DFT results

When CaRuCu (Imma) is calculated with r2SCAN, the incompressibility is 110 GPa. When a P4₁2₁2 SiO₂(001)/Fd-3m MgIn₂S₄(100) stack is calculated with r2SCAN+rVV10, the shortest interatomic distance across the interface is 1.88 Å. When Ru₅TaTi₄ (No. 123) is calculated with r2SCAN, the shear modulus of elasticity is 116 GPa, the E-modulus is 299 GPa, the Poisson coefficient is 0.29, the mass density is 9.94 g/cm3, the bulk modulus of elasticity is 237 GPa and the universal anisotropic index is 0.26. We ran r2SCAN+U on CaCrO₃ (No. 15) and found that its formation energy is -2.63 eV atom⁻¹. When F₄LiNi (No. 12) is calculated with r2SCAN+U, the Néel temperature TN is 8.1 K, the magnetic transition temperature (MFA) is 19 K, the paramagnetic Curie–Weiss temperature is -15 K, the magnon bandwidth is 11 meV, the maximum spin wave speed c_max is 4.0 km s⁻¹ and the lowest magnon propagation speed is 0.84 km s⁻¹. We ran r2SCAN on O₄PdV (No. 109) and found that its vibrational free energy at 50 K is 73 meV per atom, its vibrational free energy at 100 K is 72 meV per atom, its vibrational free energy at 200 K is 65 meV per atom, its vibrational free energy at 298 K is 51 meV per atom, its vibrational free energy at 600 K is -25 meV per atom and its vibrational free energy at 1000 K is -181 meV per atom. We ran revTPSS on Magnéli phase tetratitanium heptoxide and found that its spin magnetic moment of Ti is 0.29 Bohr magnetons. When Zr2PtS6 (P-3m1) is calculated with LAK (remark: doubtful: it includes the strain energy of another functional's geometry), the formation energy is -1.36 eV atom⁻¹. We ran a hybrid's calculation of manganese's light (HSE06 ΔSCF on r2SCAN+U's structure, scaled to measurement) on MgCl₂·H₂O (No. 62) and found that its luminescence energy of divalent manganese is 1.815 eV. When Nb10V14GaSn7H2 (Cmmm) (double counting: fixed, bands: pbesol, kelvin: 600) is calculated with PBEsol+DMFT at 600 K with a fixed double counting, paramagnetic, the PM-state E_gap (DMFT) is 0.0 eV, the DMFT mass enhancement is 1.33, the DMFT Sommerfeld coefficient per mole of formula units is 131.3 mJ/(mol K²), the largest screened local moment along one axis from paramagnetic DMFT is 0.54 Bohr magnetons and the largest equal-time local moment along one axis in DMFT is 2.01 Bohr magnetons. We ran r2SCAN on AuNi₃Si₄Y₂ (No. 115) and found that its optical absorption per unit volume of a small spherical particle in water between 400 and 700 nm is 17 μm²/μm³ and its optical absorption per unit volume of a small spherical particle in water between 700 and 1350 nm is 7.6 μm²/μm³. We ran r2SCAN with HSE06 band edges on the Au/BAs(110) metal-semiconductor junction (remark: this method failed a lab check: a barrier's change between two contacts on one III–V crystal; this method failed a lab check: a barrier's change between two nitrides or other such compounds on Si or Ge) and found that its electron Schottky barrier is 1.30 eV and its hole Schottky barrier is 0.464 eV. When Li2PbSnBi4Sb2 (R3m) is calculated with r2SCAN+rVV10, the volume is 30.5 A^3/atom. We ran r2SCAN on La6TeO12 (R-3) (at 600 K) and found that its wavenumber below which vibrational modes carry 50% of the heat current is 55 1/cm and its wavenumber below which vibrational modes carry 90% of the heat current is 136 1/cm. We ran HSE06+SOC on electrons in Ba6Y2W3O18 (R-3m) and found that its Seebeck coefficient α for a doping density of 1e+18/cm³ at 600 K is -749 μV K⁻¹, its Seebeck coefficient α for a doping density of 1e+19/cm³ at 600 K is -551 μV K⁻¹, its Seebeck coefficient α for a doping density of 1e+20/cm³ at 600 K is -352 μV K⁻¹ and its Seebeck coefficient α for a doping density of 1e+21/cm³ at 600 K is -147 μV K⁻¹. We ran HSE06 on the (11-20) surface of Ga7Te10 (R32) (ending in Te over 2 Te, from the bulk band edges) and found that its VBM depth below vacuum is 5.31 eV. We ran PBEsol on a (001)-oriented Ge₂NbSc₂Ti surface (No. 115) (22.0 Å film) and found that its surface formation energy is 1.07 J m⁻². We ran r2SCAN on zinc molybdate (No. 2) and found that its peak center of the strongest Raman line is 978 1/cm, its percent area of the most intense Raman band is 20, its Raman scattering efficiency of the most intense mode is 220 ×10⁻⁹ per cm per sr, its Raman efficiency (total) is 1100 ×10⁻⁹ per cm per sr and its mean optical dielectric constant is 3.55. We ran PBEsol on Fe₃InPt₄ (No. 47) (on the lattice of Fe3Pt4Al) and found that its mean nearest-neighbor separation is 2.597 Å and its mean distance between the indium site and the 12 closest atoms is 2.738 Å. We ran r2SCAN with HSE06 band edges on Tb on Li's site in Li2MgSi (P-43m) (site 4e at 0.23 0.23 0.23) (remark: further charges may be stable) and found that its N_unpaired (excluding 4f, q = +2) is 0.00 and its N_unpaired (excluding 4f, q = +1) is 1. We ran HSE06+SOC on electron carriers in B₂NbO₆Rb (No. 31) and found that its Seebeck coefficient α for a doping density of 1e+18/cm³ at 300 K is -524 μV K⁻¹, its Seebeck coefficient α for a doping density of 1e+19/cm³ at 300 K is -329 μV K⁻¹, its Seebeck coefficient α for a doping density of 1e+20/cm³ at 300 K is -158 μV K⁻¹ and its Seebeck coefficient α for a doping density of 1e+21/cm³ at 300 K is -60 μV K⁻¹. We ran r2SCAN+SOC on Fe₆GeMn (No. 187) and found that its spin contribution to the magnetization is 1.24 T. We ran r2SCAN on CCa₂Ni (No. 187) and found that its mass density is 3.49 g/cm3, its cohesive energy of the solid is 4.05 eV atom⁻¹ and its DOS(EF) is 0.514 per eV per atom. We ran r2SCAN on SrMg2Rh2B (P4/mmm) and found that its Bader partial charge averaged over Sr sites is 1.25 e, its Bader partial charge averaged over Rh sites is -1.38 e and its Bader partial charge averaged over B sites is -0.23 e. When MgPt₃Si₂ (No. 12) is calculated with r2SCAN, the mean Bader basin volume V_Bader of Mg is 6.2 Å3, the mean Bader basin volume V_Bader of Pt is 22.7 Å3 and the mean Bader basin volume V_Bader of Si is 11.0 Å3. We ran HSE06 on L21 InPd₂Zr and found that its softest optical mode frequency at q = 0 (negative if unstable) is 72.44 1/cm. We ran r2SCAN with HSE06 band edges on the F_S defect in InLaS₃ (No. 62) (site 4c at 0.35 0.25 0.51, in the growth that favours it most) and found that its defect formation energy ΔHD,q (q = +1, EF = EV) is -0.84 eV, its defect formation energy ΔHD,q (q = 0, EF = EV) is 0.94 eV and its defect formation energy ΔHD,q (q = -1, EF = EV) is 2.94 eV. When I-42d AgInS2(101) on F-43m GaSb(110) is calculated with r2SCAN+rVV10 with HSE06 band edges, the valence band offset (AgInS₂ relative to GaSb) is -1.19 eV and the conduction band offset (AgInS₂ relative to GaSb) is -0.354 eV. We ran r2SCAN on AsCTiV (No. 186) and found that its Fermi-level DOS projected onto Ti 3d orbitals (per eV per Ti atom) is 0.29, its Fermi-level DOS projected onto V 3d orbitals (per eV per V atom) is 0.40, its Fermi-level DOS projected onto C 2p orbitals (per eV per C atom) is 0.031, its Fermi-level DOS projected onto As 4s orbitals (per eV per As atom) is 0.009 and its Fermi-level DOS projected onto As 4p orbitals (per eV per As atom) is 0.066. When Ca₂MnO₆Sc (No. 14) is calculated with r2SCAN+U, the mass density is 4.03 g/cm3. When Al₅Fe₂Hf (No. 139) is calculated with r2SCAN, the lightness (L*) is 79, the a* value is -1, the CIELAB b* (+ yellow, − blue) is 4 and the colour coordinate C* (CIELAB) is 4. We ran r2SCAN on S₂Ta₃ (No. 39) and found that its centroid of the Ta-projected phonon DOS is 148 1/cm and its centroid of the S-projected phonon DOS is 314 1/cm.